Simulation summary

1. V$_{7}$Ge (space group Pm-3): DFT (r2SCAN) L* 83, a* 0.00, CIELAB b* (+ yellow, − blue) 6, chroma C* 6
2. ML WSe$_{2}$/Ti(0001): r²SCAN+rVV10 with HSE06 band edges (remark: this method failed a lab check: a barrier's change between two contacts, against spectra) Φ$_{Bn}$ 0.747 eV, Φ$_{Bp}$ 1.00 eV
3. GaSr$_{2}$SbSe$_{5}$ (space group Cmc2$_{1}$), T/K = 300: r²SCAN+rVV10 median v$_{g}$ of heat-carrying phonons along the κ$_{max}$ direction 1.4 km s⁻¹, median lifetime of heat-carrying phonons along the direction of highest thermal conductivity 5.0 ps
4. Lu2Ge2O7 (space group C2/m): DFT (PBEsol) G$_{H}$ 51.48 GPa, VRH Young's modulus 137.2 GPa, Poisson's ratio from the Hill-averaged bulk and shear moduli 0.333, longitudinal sound velocity v$_{l}$ (polycrystalline) 5.514 km s⁻¹, polycrystalline transverse sound velocity 2.760 km s⁻¹
5. Ca2Rh4SnGe3 (space group P-4m2): DFT (r2SCAN) incompressibility 123 GPa
6. film of TiFe$_{2}$ on ZnO(0001): r²SCAN with HSE06 band edges (remark: this method failed its lab check) Φ$_{Bn}$ -0.95 eV, Φ$_{Bp}$ 3.45 eV
7. Bi$_{3}$Sn$_{4}$ (space group R-3m): r²SCAN+rVV10 reflectivity for light of wavelength 450 nm 93 %, reflectivity for light of wavelength 550 nm 93 %, reflectivity for light of wavelength 633 nm 93 %, reflectivity for light of wavelength 650 nm 93 %
8. Ga$_{2}$ZnAu$_{2}$Ca (space group P-3m1): DFT (r2SCAN) width of the photon-energy range with hyperbolic dispersion 0.40 eV, mean interband ε″ (800–2500 nm) 23
9. InB$_{6}$N$_{4}$As$_{3}$ (space group Imm2), biaxial ε$_{∥}$ = -2.4%, (010) plane: MS1 DOS near E$_{F}$ (about ±0.4 eV) 0.055 states/eV per atom
10. aluminum orthovanadate (AlVO$_{4}$) (space group I-4): DFT (r2SCAN) mean longitudinal optical phonon energy 87 meV
11. RbMnF4·H2O (space group C2/c): r²SCAN+U ΔE$_{f}$ -2.34 eV atom⁻¹
12. CaLiAs (space group P4/nmm): DFT (PBEsol) atomic volume 27.4 Å3/atom
13. Al$_{3}$Pt$_{2}$La (space group C2/m): DFT (r2SCAN) absorptive part of the interband relative permittivity at 3 eV 9.9, absorptive part of the interband relative permittivity at 5 eV 7.6
14. IrPt5 (space group Cmmm): DFT (r2SCAN) single-crystal elastic constant C11 378 GPa, single-crystal elastic constant C12 242 GPa, single-crystal elastic constant C13 242 GPa, single-crystal elastic constant C22 366 GPa, single-crystal elastic constant C23 248 GPa, single-crystal elastic constant C33 377 GPa
15. Ga$_{3}$Zn$_{4}$CuSr$_{2}$ (space group P-4m2): DFT (r2SCAN) ΔE$_{f}$ -0.34 eV atom⁻¹
16. WScO$_{4}$ (space group Cmmm): DFT (PBEsol) (remark: without LO-TO splitting) top zone-centre optical mode 817 cm^-1
17. ZnCaSbH (space group P3m1): DFT (r2SCAN) conduction-band effective mass parallel to the ab plane 0.21 m_e, electron effective mass along c 0.55 m_e
18. Y₂MgVO₆ (space group No. 12): hybrid DFT (HSE06) calculated lowest direct bandgap 3.03 eV
19. Mo$_{3}$Ba$_{6}$TeO$_{18}$ (space group R3): hybrid DFT (HSE06) calculated band-gap energy 4.41 eV
20. ordered Mg$_{0.5}$Zn$_{2.5}$Ga (space group Immm): DFT (r2SCAN) electron occupation of the 3d subshell per zinc atom 10, E$_{F}$-referenced center of mass of the occupied Zn 3d partial DOS -7.75 eV, electron occupation of the 4s subshell per gallium atom 1.6, E$_{F}$-referenced center of mass of the occupied Ga 4s partial DOS -6.81 eV, electron occupation of the 4p subshell per gallium atom 3.5, E$_{F}$-referenced center of mass of the occupied Ga 4p partial DOS -3.27 eV
21. Pa-3 PtAs$_{2}$(100) on P6$_{3}$cm YInO$_{3}$(10-10): r²SCAN+rVV10 work of separation per unit area 1.25 J m-2, d$_{min}$ (film–substrate) 1.78 Å, interface dipole barrier 1.44 eV
22. PtRu$_{2}$Ta (space group P4/mmm): DFT (r2SCAN) mean interband ε″ (800–2500 nm) 34
23. SrCu2Zn2 (space group I4/mmm): DFT (r2SCAN) L* 91, a* -3, CIELAB b* (+ yellow, − blue) 10, chroma C* 10
24. Ir$_{3}$LaBaGe$_{5}$ (space group P4mm): SCAN calculated band-gap energy 0.00 eV
25. Ag$_{2}$La$_{2}$O$_{2}$TeSe (space group P4mm), p-type conduction: r²SCAN with spin–orbit coupling thermopower at 300 K for a doping level of 1e+18 cm⁻³ 429 μV K⁻¹, thermopower at 300 K for a doping level of 1e+19 cm⁻³ 240 μV K⁻¹, thermopower at 300 K for a doping level of 1e+20 cm⁻³ 102 μV K⁻¹, thermopower at 300 K for a doping level of 1e+21 cm⁻³ 46 μV K⁻¹
26. P21212 Pd7Se4(110) on P63mc ZnO(10-10): r²SCAN+rVV10 with HSE06 band edges (remark: this method failed a lab check: a barrier's change between two metals on one substrate) Φ$_{Bn}$ 0.447 eV, Φ$_{Bp}$ 2.07 eV
27. ErNbO₄ (space group C2/c, No. 15): DFT (r2SCAN) one-dimensional rms displacement of Er atoms at 298 K 0.064 Å, one-dimensional rms displacement of Nb atoms at 298 K 0.062 Å, one-dimensional rms displacement of O atoms at 298 K 0.081 Å
28. Cd$_{2}$MgLa (space group Fm-3m): DFT (r2SCAN) L* 81, a* 4, CIELAB b* (+ yellow, − blue) -2, chroma C* 5
29. Ir2Co4AlGa5 (space group I4/mmm): SevenNet-l3i5 (machine-learned potential) atomic volume 12.7 Å3/atom
30. SmCsGeSe$_{4}$ (space group P2$_{1}$2$_{1}$2$_{1}$), structure relaxed with r2SCAN+rVV10: LC-ωPBE (remark: 4f levels left out) calculated lowest direct bandgap 7.32 eV; vs measured: band gap 2.2 eV
31. W$_{3}$MnK$_{2}$O$_{12}$ (space group R-3m): r²SCAN+U E$_{hull}$ 32 meV/atom, density ρ 5.62 g/cc
32. Pm-3m HoTl(110) on P2$_{1}$ HfZrO$_{4}$(10-2) [ferroelectric hafnia (210)]: r²SCAN+rVV10 (remark: this method failed a lab check: work of separation) work of separation per unit area 2.13 J m-2